compound  space group  system  experiment  theory  volume [Å³/atom]
Hf2CN  R-3m  -  -  rev-vdW-DF2  11.9
TaSn2GaO8  P2, monoclinic  -  -  r²SCAN  11.3
δ-SnAu  P63/mmc, hexagonal  -  volume 22.35 Å³/atom (diffraction)  r²SCAN  23.0
PtRhLiGe  F-43m, cubic  -  -  r²SCAN  13.1
VOF2  P4mm  -  -  r2SCAN+rVV10  13.6
NaTaWS4  Pmma  -  -  r²SCAN  19.4
rocksalt lead selenide  -  uniaxial strain ε = -2% along [001]  unstrained PbSe (Fm-3m): volume 28.45 Å³/atom (120 K, diffraction)  LDA  26.6
Sc2TaAlC2  P63/mmc  -  -  PBEsol  14.6
Al3Os  P42/mnm, tetragonal  -  -  r²SCAN  17.6
LaFe2Ge2  I4/mmm  -  -  LDA  16.2
CuPt7  Fm-3m, cubic  -  volume 14.77 Å³/atom (diffraction)  PBE  15.2
Pd6LuNaO8  Pm-3, cubic  -  -  r²SCAN  11.8